Calculated properties

crystal & symmetry & case & functional & volume [Å³/atom] & measured \\
\hline
CSi$_{3}$Ti$_{5}$ & P6$_{3}$/mcm, no. 193 & - & r2SCAN meta-GGA & 14 & - \\
YSc5Ga6O18 & P3 & - & HSE06 hybrid DFT & 11 & - \\
TiNb3C4 & Pm-3m & - & r2SCAN meta-GGA & 11 & - \\
Nb$_{2}$PdS$_{4}$Se$_{2}$ & C2/m, no. 12 & -1% [010] uniaxial strain & rVV10 & 21 & - \\
ReRh2 & Immm & - & HSE06 hybrid DFT & 14 & - \\
Ni3Sn-type Mn$_{3}$Sn & - & - & r2SCAN+rVV10 & 16 & volume 15.77 Å³/atom (diffraction) \\
FrCl (francium chloride) & Fm$\bar{3}$m, no. 225 & - & r2SCAN+rVV10 & 44 & - \\
CaCd$_{2}$Se$_{4}$Zn & R3m, no. 160 & external pressure of 4 GPa & rev-vdW-DF2 & 27 & - \\
MoScW & Imma, no. 74 & - & r2SCAN meta-GGA & 18 & - \\
SrBi2O4 & C2/m & -0.75% biaxial strain in the (100) plane & r2SCAN+D3(BJ) & 18 & - \\
MgSnF6 & C2/m & - & DFT (PBEsol) & 15 & - \\
Co$_{2}$Cs$_{2}$Na$_{4}$O$_{5}$ & P4$_{2}$/mnm, no. 136 & - & r2SCAN+rVV10 & 16 & - \\
LiIrP2 & P63/mmc & - & HSEsol & 13 & - \\
Br$_{7}$CdLi$_{7}$Mn$_{6}$S$_{7}$ & P2/m, no. 10 & - & r2SCAN+U+rVV10 & 19 & - \\
quaternary Heusler AlCoCrFe & - & - & r2SCAN meta-GGA & 12 & - \\
GeS$_{1-x}$Se$_{x}$ (x = 0.25) & Pnma, no. 62 & chemically disordered alloy & r2SCAN+rVV10 & 22 & - \\